formula; symmetry; system; theory; remark; result; experiment
BaSrSi; No. 216; V_Ba⁰, supercell of 24 atoms; WC; doubtful: the moment doesn't fit the electron count, so bands are partly filled on this k-mesh; "net spin moment of the cell 0.639 μB; largest spin moment on one atom 0.019 μB"; -
BaxSr1−xMoO4 (x = 0.65); No. 88; random solid solution; HSE; -; gaps to the conduction edge at other points (near k = (0.38, 0.36, 1)) 5.62 eV; -
BeAl2SiO6; No. 141; -; r²SCAN; -; volume 8.5 Å³ per atom; -
InTaF3; P1; -; r²SCAN; -; energy of formation -2.47 eV per atom; -
ScPdCuSi2; I-4m2; -; r²SCAN; -; "colour CIELAB (L*) 74; colour CIELAB (a*) 1; colour CIELAB (b*) 1; colour CIELAB (C*) 2"; -
HfPd3; No. 166; -; r²SCAN; -; "plasma frequency 3.14 eV; rms Fermi velocity 4.58 ×10⁵ m/s; resistivity times mean free path 28.2 ×10⁻¹⁶ Ω m²; lowest plasma frequency 2.97 eV; highest plasma frequency 3.45 eV; resistivity times mean free path along best axis 20.4 ×10⁻¹⁶ Ω m²"; -
FeCo2Si; No. 123; -; GGA-PBEsol; -; net moment 1.29 μB per atom; FeCo2Si (Fm-3m): net moment 1.49 μB/atom (at 5 K, by SQUID magnetometry, on a polycrystal)
ScZrRh6; No. 123; -; r²SCAN; -; volume 15.0 Å³ per atom; -
Gd2Cl3; C2/m; -; r2SCAN+rVV10; -; "energy above hull 0.0 meV/atom; cohesive energy 4.70 eV/atom; density 5.26 g/cm³"; Gd2Cl3 (Cm): density 5.21 g/cm³ (single crystal, X-ray density, X-ray diffraction)
Ba2AmTeO6; No. 148; -; r²SCAN; -; "magnetisation 0.43 T; spin polarisation at Fermi level 100 %"; -
HfMnB3; No. 63; (131) facet, treated as non-magnetic; r²SCAN; -; work function 4.42 eV; -
CaCuVTe3; P21/m; -; r2SCAN+rVV10; -; states at the Fermi level 0.48 per eV per atom; -
Ti2PtAl3; No. 194; -; GGA-PBEsol; doubtful; net moment 0.04 μB per atom; -
CdSb-type ZnSb; -; r²SCAN-relaxed geometry; DD-RSH-CAM; -; calculated least direct gap 0.91 eV; -
InAlAs2(110) with a Ti2Pd3 overlayer; -; -; r²SCAN; -; interface energy 0.60 J/m²; -
Zr2CoIr2CuAl2; P-4m2; -; r²SCAN; -; "field gradient Vzz (Al) -0.17 ×10²¹ V/m²; field gradient's asymmetry (Al) 0.65; quadrupole coupling size (Al) 0.599 MHz; highest NQR line (Al) 0.168 MHz"; -
SrInN; No. 129; (100) facet, thickness t = 3.8 Å; vdW-DF2; -; surface electron affinity 1.69 eV; -
RbPtPaTe3; No. 63; -; r2SCAN+rVV10; -; distance to the next valence band 0.08 eV; -
BiGaS3; No. 40; p-type carriers; r2SCAN + SOC; -; "Seebeck coefficient at 600 K (doping 1e+18 per cm³) 712 μV/K; Seebeck coefficient at 600 K (doping 1e+19 per cm³) 514 μV/K; Seebeck coefficient at 600 K (doping 1e+20 per cm³) 318 μV/K; Seebeck coefficient at 600 K (doping 1e+21 per cm³) 134 μV/K"; -
NaSr3TaO6; No. 167; -; r²SCAN; -; "rms displacement along one axis at 298 K (Na) 0.101 Å; rms displacement along one axis at 298 K (Sr) 0.079 Å; rms displacement along one axis at 298 K (Ta) 0.060 Å; rms displacement along one axis at 298 K (O) 0.088 Å"; -
Bi3GaTe6; No. 36; -; r2SCAN+rVV10; -; "energy above hull 108 meV/atom; cohesive energy 2.76 eV/atom; density 7.13 g/cm³; formation energy with spin-orbit coupling -0.125 eV/atom"; -
AmOBr; -; isolated sheet, ε_biax = +2.25% in plane; r²SCAN; -; net moment 2.00 μB per atom; -
Sr5AuIn4; No. 123; -; r²SCAN; -; "interband ε2 (3 eV) 6.1; interband ε2 (5 eV) 4.4"; -
Hf0.233Zr0.767S3; P21/m; random alloy; r2SCAN+rVV10; -; "mixing energy 0.1 meV/atom; interaction parameter 0.002 eV per shared site; density 4.14 g/cm³; volume above Vegard's law 0.0 %"; -
scheelite-type NaReO4; -; -; r2SCAN+rVV10; -; "density 5.68 g/cm³; energy above competing phases -192 meV/atom; cohesive energy 5.42 eV/atom"; density 5.39 g/cm³ (298 K)
BaCu2Sb2; No. 139; -; r²SCAN; -; "unscreened plasma energy of free electrons 2.91 eV; least unscreened plasma energy over polarisations 2.73 eV; lowest plasmon 12.47 eV; sunlight absorbed by an opaque piece 51 %; daylight through a 10 nm film 32 %; width of hyperbolic range 0.00 eV"; -
SnTiF6; No. 225; -; r²SCAN; -; volume 19.4 Å³ per atom; -
K2MgH4; No. 139; Mn_Mg; r2SCAN with HSE06 band edges; -; emission width at 300 K (electron capture at charge +3) 0.69 eV; -
Hf3Ni2Cu3; No. 189; -; r²SCAN; -; "unscreened plasma energy of free electrons 3.75 eV; least unscreened plasma energy over polarisations 2.86 eV; lowest plasmon 15.72 eV; plasmonic quality −ε1/ε2 at 633 nm 0.05; sunlight absorbed by an opaque piece 40 %; daylight through a 10 nm film 27 %"; -
Na6BeS4; P63mc; -; r²SCAN; without LO-TO splitting; top optical phonon 458 cm⁻¹; -
Ti3Ru; No. 71; -; r²SCAN; -; "interband ε2 (0.5 eV) 54; interband ε2 (0.75 eV) 42; interband ε2 (1 eV) 27; interband ε2 (1.25 eV) 27; interband ε2 (1.5 eV) 33; interband ε2 (2 eV) 28"; -
BaCa2RhO5; No. 71; -; r²SCAN; -; largest spin moment within a sphere 0.42 μB; -